Computed values

## M'-TaYO$_{4}$, N incorporated on the O sublattice (NO) (4-fold site), N doping level: 6.25%
HSE06@PBE results
theoretical largest spacing between adjacent energy levels near the Fermi level: 2.829 eV
theoretical HOMO-LUMO gap: 2.234 eV
total magnetic moment per cell: 1 μB
largest local magnetic moment (spin contribution): 0.224 μB
experiment: TaYO4 (P2/c): optical gap = 5.1 eV (at an unstated temperature, from absorption and luminescence, on a powder)

## GeSi$_{2}$O$_{6}$ [No. 5], N incorporated on the O sublattice (NO) (site 1 of 3), N doping level: 2.78%
HSE06@PBE results
remark: doubtful
theoretical largest spacing between adjacent energy levels near the Fermi level: 3.108 eV

## rutile GeO$_{2}$ [No. 136]
mBJ results
theoretical largest spacing between adjacent energy levels near the Fermi level: 3.426 eV
theoretical HOMO-LUMO gap: 3.426 eV
experiment: band gap = 4.68 eV (rutile, 10 K, optical absorption)

## wollastonite (CaSiO$_{3}$) [No. 2]
PBEsol+D3(BJ) results
theoretical largest spacing between adjacent energy levels near the Fermi level: 4.896 eV
theoretical HOMO-LUMO gap: 4.896 eV